At the r²SCAN+rVV10 level, CaThSi2 [Pmmn, orthorhombic] shows a ρ of 5.75 g/cm3, an energy relative to the most stable decomposition products of 39 meV atom⁻¹, an E_coh of 5.19 eV atom⁻¹ and a N(EF) of 0.60 per eV per atom.
As measured, BAs (zinc blende, F-43m) at ambient pressure has a highest zone-centre phonon of 698 cm⁻¹ (single crystal, 294 K, Raman spectroscopy). At the PBE level, zinc blende boron monoarsenide (at 6 GPa) (remark: without LO-TO splitting) shows a highest optical phonon frequency at Γ of 708 1/cm.
At the r2SCAN level, RbTiTe2 [R3m, rhombohedral] shows a ρ of 4.94 g/cm3, an energy relative to the most stable decomposition products of 55 meV atom⁻¹ and an E_coh of 3.50 eV atom⁻¹.
At the HSE06 level, Cs2AuSn [P-4m2, tetragonal] shows a calculated Eg (direct) of 1.46 eV.
At the r²SCAN+rVV10 level, PdSeS [P21/c] (temperature: 300) shows a lattice thermal conductivity along the most conductive direction at 300 K (dispersion-corrected r2SCAN) of 19.8 W/(m·K), a Tr(κL)/3 of the isotopically pure material at 300 K (BTE, r2SCAN functional) of 11.95 W/(m·K), a mean relative phonon linewidth at 300 K (dispersion-corrected r2SCAN) of 0.7 %, a four-phonon (4ph) share of scattering among the phonons responsible for heat transport at 300 K from the Peierls–Boltzmann equation in r2SCAN of 9 % and a Λ50 at 300 K (phonon BTE, r2SCAN) of 61.8 nm.
According to r2SCAN, Ca2Pd2In [C2/c, monoclinic] has a flat-surface absorptance averaged over the solar spectrum of 36 %, a plasmonic quality factor −ε1/ε2 at 555 nm of 0.66, a reflectance (555 nm) of 65 %, a light transmittance τv of a layer of thickness 10 nm under daylight illumination of 38 % and a reflectance difference between polarizations at 555 nm of 18 points.
According to PBEsol, TiW3 [P4/mmm, tetragonal] has a room-temperature resistivity of 6 μΩ cm.
At the r²SCAN+rVV10 level, Tl8Si3Te3Se7 [P1, triclinic] shows a net spin moment of 0.0 μB/atom.
According to r2SCAN, Sr2HgUO6 [C2/m, monoclinic] has a net spin moment of 0.0 μB/atom.
According to PBEsol, Al2BAs3 [I-4m2, tetragonal] (-1.5% biaxial strain in the (110) plane) has an average volume per atom of 19 Å3/atom.
According to PBEsol, PdIn2Te3 [P-3m1, trigonal] has a ρ of 7.63 g/cm3 and a N(EF) of 0.55 per eV per atom.
According to r2SCAN, VWSi4 [P4/mmm] (remark: without LO-TO splitting) has a highest optical phonon frequency at Γ of 440 1/cm.